First-principles data

crystal	space group	system	theory	remark	calculated Eg [eV]	experiment
monoclinic Cs2PmUSe4	P2/m, No. 10	-	HSE06	4f levels left out	0.75	-
trigonal SrPtWO6	P312, No. 149	on the lattice of BaPtWO6	HISS	-	4.16	-
tetragonal GeS2	P4_2/nmc, No. 137	-	PBEsol+D3	-	1.03	GeS2 (phase not stated): band gap = 3.4 eV
hcp Ru	-	-1.6% biaxial strain in the (0001) plane	PBEsol+DMFT	-	0.00	unstrained Ru (P63/mmc): band gap = 0 eV (a metal, no gap)
Ge3Si2C	P3m1	at 8 GPa	SCAN	-	0.00	-
rhombohedral Sr2SI2	R-3m, No. 166	-	HSE06	-	3.90	-
monoclinic C22H12S2	P2_1, No. 4	-	r2SCAN+rVV10	-	1.64	-
orthorhombic YFe2CP	Cmcm, No. 63	-	HSE06	-	0.00	-
orthorhombic NbZrW	Imma, No. 74	on the lattice of NbVW	r2SCAN	-	0.00	-
tetragonal SrSiAs2	I-42d, No. 122	-	HSE06+D3	-	1.28	-
monoclinic SnGe4Te5	C2/m, No. 12	-	r2SCAN	doubtful: the gap is so narrow that the bands may be crossed or inverted	0.10	-
CaHfS3	R-3	-	PBEsol	-	2.12	-
tetragonal Ac2CuFeO6	I4/m, No. 87	-	r2SCAN+U	-	0.32	-
BaSn2AsN	P-3m1	-	r2SCAN	-	0.00	-
rhombohedral SrNiGe2(11-20)	R-3m, No. 166	8.0 Å film	HSE06	-	0.00	-
Ta4NbSe10	R3m	-	HSE06	-	0.00	-